rutile magnesium fluoride (P = 6 GPa) was studied in PET-OMAD-S (machine-learned potential), where its lowest q = 0 optical phonon frequency ν_opt (minus sign if imaginary) equals -61.19 1/cm.
Within HSE06@PBE, In2SeS [Pm] (-3% uniaxial strain along [100]) is found to have a computed band gap Eg of 1.4 eV.
Zr₂TiNi₉ [R3̄m, #166] was studied in r2SCAN, where its ρ_calc equals 8.51 g/cm^3, its formation energy with respect to competing phases equals 18 meV/atom, its E_coh equals 5.26 eV per atom and its N(EF) equals 0.32 per eV per atom.
Within DD-RSH-CAM with spin-orbit coupling, Cs2CaH4 [I4/mmm] is found to have a computed DD-RSH-CAM minimum direct gap minus fundamental gap of 0.03 eV.
CsBiO₂ [C2/c, #15] was studied in HSE06 with spin-orbit coupling, where its CBM spin splitting (HSE06) equals 0.000 meV, its HSE06 band-gap energy (SOC included) equals 3.35 eV, its HSE06 spin splitting at the valence band maximum equals 0.000 meV, its Rashba spin-orbit coupling parameter at the bottom of the conduction band in HSE06 equals 0.00 eV Å, its VBM Rashba splitting coefficient calculated with HSE06 equals 0.00 eV Å and its difference between the minimum direct gap and the fundamental gap (HSE06+SOC) equals 0.02 eV.
Within r2SCAN, BaBi₂O₄ [C2/m, #12] is found to have a magnetic moment per atom of 0.0 Bohr magnetons per atom.
Within PBEsol, L12-ordered Pt₃Cu is found to have an electron-phonon interaction constant lambda of 0.327 and a 300 K electron mean free path of 10.63 nm.
Within r2SCAN, Sr₃MoN₄ [R3c, #161] is found to have a computed Eg^dir of 2.62 eV.
Within PET-OMAD-S (machine-learned potential), beta-sodium azide (biaxial ε∥ = +1.6%, (0001) plane) is found to have a strain energy per atom of 0.873 meV/atom and an average of the two in-plane principal stresses (tension taken as positive) of 0.602 GPa.
A (1 1 0) slab of rocksalt zirconium nitride (19.3 Å thick) was studied in r2SCAN, where its work function φ equals 2.8 eV. Experiment gives ZrN (Fm-3m) a work function of 3.9 eV.
ScTiB4 [P6/mmm] was studied in PBEsol, where its e-ph-limited resistivity at 300 K, minimised over current direction equals 6.12 μΩ-cm, its resistivity anisotropy ρ_max/ρ_min equals 1.22, its phonon contribution to the electrical resistivity at 77 K (Ziman formula) equals 0.14 μΩ-cm, its phonon-limited TCR at 300 K equals 0.56 % per K, its Drude relaxation time at 300 K equals 26.6 fs and its plasma frequency (PBEsol) equals 5.31 eV.
Within r2SCAN, LaZnH [P4/mmm, #123] is found to have a ρ_calc of 6.41 g/cm^3 and a N(EF) of 0.339 per eV per atom.
sodium lutetium fluoride [P3, #143] was studied in r2SCAN, where its K0 equals 91 GPa.
Within r2SCAN, strontium subnitride [P3̄m1, #164] is found to have a resistivity ρ at 300 K of 8 μΩ-cm.
Within r2SCAN, KMn2CuP2 [P4/nmm] is found to have an average volume per atom of 19 Å3/atom.
BiGaO₃ [R3c, #161] was studied in HSE06, where its computed Eg^dir equals 4.43 eV.
Within r²SCAN, from the optical spectrum, AcAu₂In [Fm3̄m, #225] is found to have a plasma frequency of the Drude term of 6.01 eV.
A two-dimensional crystal of Sb₂SeTe₂ (parallel bilayer, Te-on-Se stacking) was studied in MACE-MPA-0+D3(BJ) (machine-learned potential), where its binding energy per unit area between the two layers equals 0.268 J m-2.
RhPt₃Zn₄ [I4/mmm, #139] was studied in r2SCAN, where its ρ_calc equals 14.23 g/cm^3, its formation energy with respect to competing phases equals 10 meV/atom, its E_coh equals 4.14 eV per atom and its N(EF) equals 0.19 per eV per atom.
Within HSE06, Li5TiN3 [Imm2] is found to have a computed Eg^dir of 4.51 eV.
Within PBEsol, Hf₂TcOs [Fm3̄m, #225] is found to have a computed band gap Eg of 0.0 eV.
2H-silicon was studied in GW (G₀W₀@LDA), where its computed band gap Eg equals 1.0 eV. Experiment gives it a band gap of 1.2 eV (4-layer polytype, optical transmission).
Within r²SCAN+U, BaCoIO₆ [P3̄1c, #163] is found to have a computed band gap Eg of 3.0 eV.
Within r²SCAN+rVV10, O3-nickel dioxide is found to have an exfoliation energy per unit area of 22.3 meV Å⁻².
Within r2SCAN, ThUAu4 [P6/mmm] is found to have a ρ_calc of 15.67 g/cm^3, a formation energy with respect to competing phases of 2 meV/atom, an E_coh of 4.81 eV per atom and a N(EF) of 0.73 per eV per atom.
Within PET-OMAD-S (machine-learned potential), In₂AlPAs₂ [I4̄m2, #119] is found to have a K0 of 62 GPa.
Ta4V5Cr3 [P-6m2] was studied in r2SCAN, where its ρ_calc equals 10.85 g/cm^3, its formation energy with respect to competing phases equals 42 meV/atom, its E_coh equals 5.55 eV per atom and its N(EF) equals 0.50 per eV per atom.
LiBaAs [P6̄m2, #187] (P = 0.5 GPa) was studied in PBEsol, where its effective mass of electrons equals 0.12 m_0.
Within r2SCAN, BeSb2 [C2221] is found to have an average volume per atom of 28 Å3/atom.
Within PBE, perovskite-type RbNbO3 [Amm2] is found to have a magnetic moment per atom of 0.0 Bohr magnetons per atom.
Within SevenNet-l3i5 (machine-learned potential), W₃Ta₂ [R3̄m, #166] is found to have an enthalpy of formation of -0.2 eV per atom.
ordered Cs₀.₅Rb₀.₅Br₂.₅Cl₀.₅ [P2₁/m, #11] (spin polarisation off) was studied in r²SCAN+rVV10, where its enthalpy of formation equals -1.1 eV per atom.